DFT results

## Cu2NiAlS4 [C2]
r²SCAN results
N_3d(EF) of Cu in states/(eV·Cu atom): 0.45
N_3d(EF) of Ni in states/(eV·Ni atom): 0.62
N_3p(EF) of Al in states/(eV·Al atom): 0.038
N_3p(EF) of S in states/(eV·S atom): 0.37

## SrAuZn2Al intermetallic [Imm2, no. 44], (011) facet, half a plane of Sr termination above Al
r²SCAN results
E_vac − EF: 3.10 eV

## β-SnS [Cmcm], +3% biaxial strain in the (001) plane
HSE06 results
mean atomic volume: 25.6 Å³/atom
lab value: unstrained SnS (Pnma): volume = 24.19 Å³/atom (diffraction)

## AlCrF6 [R-3], (10-14) surface, ending in 2 F over AlCrF2, from the bulk band edges
r2SCAN+U results
surface electron affinity χ: 5.91 eV

## BaCrS2 (barium chromium sulfide) [P4/nmm, no. 129]
r²SCAN results
bulk modulus: 56 GPa

## Cs2NaCoH6 (cesium sodium cobalt hydride) [P-3m1, no. 164]
r²SCAN results
ΔE_hull: 0.0 meV/atom
energy of cohesion: 2.42 eV atom⁻¹
mass density: 3.27 g/cc

## Mo1 S1 Te1 [Pnma, no. 62], P_Te center, 1 in every 8 substituted
r2SCAN+D3(BJ) results
lattice parameter a: 13.61 angstrom
lattice parameter b: 3.319 angstrom
cell length c: 5.735 angstrom
average bond length at the dopant site (3 nearest neighbors): 2.418 angstrom
relative change in mean atomic volume: -2.713 %

## HgCdS2 (mercury cadmium sulfide) [Pmn21, no. 31], electrons in the conduction band
r2SCAN+SOC results
remark: The undoped crystal's own electrons and holes change the coefficient by 10 μV/K or more up to 10¹⁸ per cm³ at 900 K, and the second set's often at heavier doping and lower temperature too. Those values hang on the gap, and on giving electrons and holes the same relaxation time. r2SCAN usually makes a gap too narrow. HSE06 gives these bands a gap of 1.25 eV
(PF/τ)_max (300 K): 1.1 ×10¹⁰ W/(m K² s)
(PF/τ)_max (600 K): 3.2 ×10¹⁰ W/(m K² s)
(PF/τ)_max (900 K): 5.8 ×10¹⁰ W/(m K² s)